{"formula": "CsPbDyI6", "sg": "P312", "xc": "r2SCAN+rVV10", "cell volume per atom [Å3/atom]": 49.9}
{"formula": "BaNiO3", "sg": "P63mc", "case": "+2% biaxial strain in the (10-10) plane", "xc": "DFT (r2SCAN)", "cell volume per atom [Å3/atom]": 13.6, "measured": "unstrained BaNiO3 (P63mc): volume 13.20 Å³/atom (diffraction)"}
{"formula": "Nb2MoWPt2Al10", "sg": "Fmm2", "xc": "DFT (PBEsol)", "cell volume per atom [Å3/atom]": 15.2}
{"formula": "MgZn2-type YbOs2", "xc": "DFT (r2SCAN)", "cell volume per atom [Å3/atom]": 17.4}
{"formula": "Y3InO6", "sg": "R-3", "xc": "r2SCAN0", "cell volume per atom [Å3/atom]": 14.3}
{"formula": "CaMg4Pd2", "sg": "P42/mnm", "xc": "DFT (r2SCAN)", "cell volume per atom [Å3/atom]": 21.0}
{"formula": "LiAgGaF5", "sg": "C2/c", "xc": "DFT (r2SCAN)", "cell volume per atom [Å3/atom]": 12.6}
{"formula": "Ca3Mg9Ag2", "sg": "Immm", "xc": "DFT (r2SCAN)", "cell volume per atom [Å3/atom]": 25.2}